Simulation summary

With r2SCAN+rVV10, we obtain for NpI3Cl (Cmcm, no. 63) an atomic volume of 41 A^3/atom. Calculations on Ge2Si2C (Imm2) with DFT-r2SCAN yield an atomic volume of 17 A^3/atom. Calculations on SnSbO2Cl (I4mm, no. 107) with HSE06+D3 yield an atomic volume of 17 A^3/atom. With SevenNet-l3i5 (machine-learned potential), we obtain for TaAg5 (P4/mmm, no. 123) an atomic volume of 18 A^3/atom. With DFT-r2SCAN, we obtain for Ba2YbPuO6 (C2/m) an atomic volume of 16 A^3/atom. Calculations on YbCoH3 (Pm-3m, no. 221) with DFT-r2SCAN yield an atomic volume of 9 A^3/atom. Calculations on PbSi5Ge6 (P3m1) (at 1.5 GPa) with DFT-r2SCAN yield an atomic volume of 22 A^3/atom. Calculations on Ag3POSe3 (Cm, no. 8) with MACE-MPA-0 (machine-learned potential) yield an atomic volume of 24 A^3/atom. Calculations on Sc20Zr7N26 (R3m, no. 160) with DFT-PBEsol yield an atomic volume of 12 A^3/atom. Calculations on Mg3Hg4Se7 (R3m, no. 160) (R3m configuration, 14% heteroatomic pairs) with r2SCAN+D3(BJ) yield an atomic volume of 28 A^3/atom. With DFT-r2SCAN, we obtain for monoclinic Nb6C5 (C2/m) an atomic volume of 12 A^3/atom. In experiments on it, the volume is 12.00 Å³/atom (diffraction). Calculations on TiCoC (P-62m, no. 189) with DFT-r2SCAN yield an atomic volume of 10 A^3/atom. With DFT-PBEsol, we obtain for Sn4O (Pm-3m, no. 221) an atomic volume of 23 A^3/atom. Calculations on Pb4SiGe3 (R3m) with DFT-r2SCAN yield an atomic volume of 30 A^3/atom. With DFT (LDA), we obtain for Ag2GaAlS4 (I-4, no. 82) an atomic volume of 20 A^3/atom. Calculations on ZnGa2O2 (P2_1/c, no. 14) with r2SCAN+rVV10 yield an atomic volume of 14 A^3/atom. With DFT-r2SCAN, we obtain for Zr2CoRhSb2 (Pm) an atomic volume of 20 A^3/atom. Calculations on Ti3C (Cmcm, no. 63) with DFT-r2SCAN yield an atomic volume of 13 A^3/atom. Calculations on Cu2ClF3 (Cmc2_1, no. 36) with HSE06+D3 yield an atomic volume of 14 A^3/atom. With HISS, we obtain for La2IrPd (Amm2, no. 38) an atomic volume of 25 A^3/atom. With PET-OMAD-S (machine-learned potential), we obtain for Nb3Mo3GaGe (R3, no. 146) an atomic volume of 16 A^3/atom. Calculations on RuO3 (P21) with r2SCAN+rVV10 yield an atomic volume of 15 A^3/atom. With HSE06+D3, we obtain for tin disulfide (SnS2) (P2_1/c, no. 14) (biaxial ε_∥ = -1%, (100) plane) an atomic volume of 29 A^3/atom. Calculations on BiSb3S4TeSe (Cm, no. 8) with optPBE-vdW yield an atomic volume of 28 A^3/atom. With r2SCAN+SOC, we obtain for Cd4BeS5 (I-4m2, no. 119) an atomic volume of 23 A^3/atom. With DFT-r2SCAN, we obtain for Li4Cd (C2/m, no. 12) an atomic volume of 19 A^3/atom. With DFT-r2SCAN, we obtain for Li2Mg12ScAlO16 (R-3m, no. 166) an atomic volume of 9 A^3/atom. With r2SCAN+rVV10, we obtain for Ba3Ga2As4 (C2/m, no. 12) an atomic volume of 29 A^3/atom. Calculations on Ga4AlSb5 (I-4, no. 82) with DFT-PBEsol yield an atomic volume of 29 A^3/atom. Calculations on Ti4ZnCoN2 (Amm2, no. 38) (biaxial ε_∥ = +1.2%, (010) plane) with HISS yield an atomic volume of 12 A^3/atom. With PET-MAD-S 1.6 (machine-learned potential), we obtain for TiPtSn (P6_3/mmc, no. 194) an atomic volume of 17 A^3/atom. Experimentally, TiPtSn (F-43m) has a volume of 19.48 Å³/atom (diffraction). Calculations on Ca5Ge3H (I4/mcm, no. 140) with DFT-r2SCAN yield an atomic volume of 24 A^3/atom.